Calculated properties

[r2SCAN+rVV10] Ge3In2S6 [R3m], cell parameters taken from Ge3Bi2S6: lowest optical phonon frequency at Γ (imaginary shown as negative) = 25.76 1/cm
[r2SCAN + SOC] ZrGeTeSe3 [Cmc21]: valence-band spin splitting = 20 meV, valence-band spin-splitting coefficient α = 0.23 eV Å, conduction band spin-splitting energy = 0.00 meV
[r2SCAN] monoclinic ZrO2, V_Zr-mediated Ti_Zr diffusion, net charge -4 (remark: this method missed its lab check): diffusion barrier along [0 0 1] = 2.28 eV
[r2SCAN] RuB2 [Pmmn], (110) surface: WF = 5.31 eV
[HSE06] BaSrI4 [P21/m]: computed direct band gap = 4.32 eV
[r2SCAN+rVV10] amorphous hafnium aluminum oxynitride (Al/(Hf+Al) = 0.29, N/(N+O) = 0.3) (remark: a learned potential made the glass; this method failed its lab check; its conductivities tend to be low): κAF(100 K) = 0.371 W/m·K, κAF(150 K) = 0.525 W/m·K, κAF(200 K) = 0.649 W/m·K, κAF(250 K) = 0.743 W/m·K, κAF(400 K) = 0.904 W/m·K, κAF(500 K) = 0.956 W/m·K
[r2SCAN] VCrSi4 [P2]: work of adhesion Wad on Al(001) (r2SCAN) = 2.05 J/m², adhesion-to-cohesion ratio for contact with aluminum (001) at the r²SCAN level = 0.957
[PET-MAD-S 1.6+D3(BJ) (machine-learned potential)] beta-cristobalite SiO2 [I-42d]: volume = 14.6 Å3/atom; vs experiment: SiO2 (P3221): volume = 12.55 Å³/atom (diffraction)
[r2SCAN+rVV10] Ba2CaAl2P4 [C2/m], temp. 300 K: phonon thermal conductivity = 3.8 W/m·K, lattice thermal conductivity κ_pure of isotopically pure material = 3.9 W/m·K, phonon thermal conductivity for a grain size of 100 nm = 2.6 W/m·K, lattice component of thermal diffusivity = 2.5 mm²/s, CV = 1.51 MJ/(m³ K), anharmonic phonon linewidth as a percentage of phonon frequency (weighted by heat capacity) = 1.3
[r2SCAN] paramelaconite (Cu4O3), temp. 300 K: 50% quantile of the κL-weighted phonon frequency distribution = 65 1/cm, 90% quantile of the κL-weighted phonon frequency distribution = 191 1/cm
[r2SCAN] Mn4Fe2P3 [Amm2]: plasma energy = 2.48 eV, root-mean-square Fermi velocity = 2.53 ×10⁵ m/s, figure of merit ρ0λ = 22.0 ×10⁻¹⁶ Ω m², smallest intraband plasma frequency = 2.30 eV, max. plasma freq. = 2.69 eV, product of bulk resistivity and mean free path (ρ0λ) along the optimal axis = 19.4 ×10⁻¹⁶ Ω m²
[LDA] CaMg2Bi2 [P-3m1]: computed direct band gap = 0.63 eV